Calculated properties

| compound | symmetry | system | method | remark | result | measured |
|---|---|---|---|---|---|---|
| Mn4Fe | I4/m | - | DFT-LDA | not the ground state; doubtful | density of states within about 0.2 eV of the Fermi level 1.496 states/eV per atom | - |
| Al9Co2Sr | P6/mmm | - | r²SCAN | - | shear modulus 67 GPa; Young's modulus 162 GPa | - |
| SnPtPmLi | F-43m | - | r²SCAN | 4f levels left out | energy above hull 0.0 meV/atom; density 9.80 g/cm³; formation energy with spin-orbit coupling -0.945 eV/atom | - |
| InHg2CuS4 | Pmn21 | - | r²SCAN | - | states at Fermi level with spin-orbit coupling 0.001 per eV per atom | - |
| ordered Cs0.5K0.5YbP | P4mm | T = 300 K | r²SCAN+rVV10 | - | median speed (heat carriers along the best direction) 1.1 km/s; median lifetime (heat carriers along the best direction) 7.0 ps | - |
| molybdenum(III) fluoride (MoF3) | R-3c | - | evGW0@r²SCAN | not the ground state | computed band gap 5.09 eV | - |
| thallium arsenic selenide (Tl3AsSe3) | R3m | - | HSE06+D3 | - | isotropic shear modulus 10.2 GPa; isotropic Young's modulus 27.1 GPa; isotropic Poisson's ratio 0.332; elastic constant C11 40.2 GPa; elastic constant C12 16.7 GPa; elastic constant C13 22.2 GPa | C11 33.9 GPa (acoustic velocity) |
| Pt5TlAs | P4/mmm | holes | HSE06 with spin–orbit coupling | - | Seebeck coefficient at 900 K (doping 1e+18 per cm³) -5 μV/K; Seebeck coefficient at 900 K (doping 1e+19 per cm³) -5 μV/K; Seebeck coefficient at 900 K (doping 1e+20 per cm³) -4 μV/K; Seebeck coefficient at 900 K (doping 1e+21 per cm³) 7 μV/K | - |